Simulation summary

Measurements on unstrained CdO (rocksalt, Fm-3m) find a highest zone-centre phonon of 262 cm⁻¹ (infrared measurements). We ran SevenNet-0 (machine-learned potential) on CdO in Fm-3m (-0.75% biaxial strain in the (111) plane) (remark: without LO-TO splitting) and found that its highest-frequency Γ mode without LO–TO splitting is 248 cm-1.
Experimentally, PbSe (Fm-3m) has a volume of 28.71 Å³/atom (diffraction). When rock-salt PbSe in Fm-3m is calculated with PBE, the atomic volume is 30.3 Å^3/atom.